Simulation summary

crystal; symmetry; method; result; measured
rock-salt SnAs; Fm-3m; r2SCAN with the coupling to phonons; Sommerfeld coefficient γ in r2SCAN 2.25 mJ/(mol K²); Sommerfeld coefficient 2.66 mJ/(mol K²) (from 0.4 to 6 K, by thermal relaxation calorimetry, on a crystal)
tetragonal MgCrAu6; #123; r²SCAN; "energy above hull 33 meV/atom; cohesive energy 3.44 eV/atom; states at Fermi level 0.34 per eV per atom; unenhanced Sommerfeld coefficient 6.40 mJ/(mol K²); density 15.18 g/cm³; formation energy with spin-orbit coupling -0.228 eV/atom"; -
rhombohedral Mg2Ir3Ge; #166; r²SCAN; "energy above hull 75 meV/atom; cohesive energy 5.14 eV/atom; states at Fermi level 0.80 per eV per atom; unenhanced Sommerfeld coefficient 11.28 mJ/(mol K²); density 12.04 g/cm³; formation energy with spin-orbit coupling -0.360 eV/atom"; -
MnCd15Sn16As24P8; P1; a learned potential, quasi-harmonic to first order, at constant pressure, without any electrons' part, on a structure that the potential relaxed and DFT didn't; heat capacity at constant pressure at 300 K by a learned potential 1504 J/(mol K); -
Ba2Ca3; Cmce; r²SCAN; "energy above hull 62 meV/atom; cohesive energy 2.00 eV/atom; states at Fermi level 0.69 per eV per atom; unenhanced Sommerfeld coefficient 8.10 mJ/(mol K²); density 2.44 g/cm³"; -
monoclinic Sr2RhIr; #8; r2SCAN+rVV10; "energy above hull 59 meV/atom; cohesive energy 4.53 eV/atom; states at Fermi level 0.78 per eV per atom; unenhanced Sommerfeld coefficient 7.32 mJ/(mol K²); density 5.98 g/cm³; formation energy with spin-orbit coupling -0.199 eV/atom"; -
B11 ZrAg; #129; r²SCAN; "isochoric heat capacity (50 K) 18.6 J/(mol K); isochoric heat capacity (100 K) 36.6 J/(mol K); isochoric heat capacity (200 K) 45.8 J/(mol K); isochoric heat capacity (298 K) 48.0 J/(mol K); isochoric heat capacity (600 K) 49.4 J/(mol K); isochoric heat capacity (1000 K) 49.8 J/(mol K)"; -
tetragonal V2Ga; #139; r²SCAN; "lowest optical phonon at the zone centre (negative if imaginary) 214.0 cm⁻¹; mean linear thermal expansion coefficient at 300 K 7.929 10⁻⁶/K; mean Grüneisen parameter at 300 K 1.445; heat capacity at constant pressure at 300 K 70.53 J/(mol K); entropy at 298.15 K 80.61 J/(mol K)"; -
orthorhombic ZrCoGe3; #65; r²SCAN; "energy above hull 60 meV/atom; cohesive energy 4.77 eV/atom; states at Fermi level 0.30 per eV per atom; unenhanced Sommerfeld coefficient 3.50 mJ/(mol K²); density 7.42 g/cm³"; -
Ag3O; P-31m; r²SCAN; "energy above hull 0.0 meV/atom; cohesive energy 2.99 eV/atom; states at Fermi level 0.14 per eV per atom; unenhanced Sommerfeld coefficient 1.28 mJ/(mol K²); density 9.25 g/cm³"; -
monoclinic YNbO4; #13; r²SCAN; "vibrational entropy (50 K) 4.8 J/(mol K); vibrational entropy (100 K) 23.4 J/(mol K); vibrational entropy (200 K) 69.0 J/(mol K); vibrational entropy (298 K) 109.8 J/(mol K); vibrational entropy (600 K) 198.6 J/(mol K); vibrational entropy (1000 K) 271.2 J/(mol K)"; -
Ca2Pt2Ge; C2/c; r²SCAN; "isochoric heat capacity (50 K) 47.0 J/(mol K); isochoric heat capacity (100 K) 90.0 J/(mol K); isochoric heat capacity (200 K) 114.0 J/(mol K); isochoric heat capacity (298 K) 119.5 J/(mol K); isochoric heat capacity (600 K) 123.5 J/(mol K); isochoric heat capacity (1000 K) 124.5 J/(mol K)"; -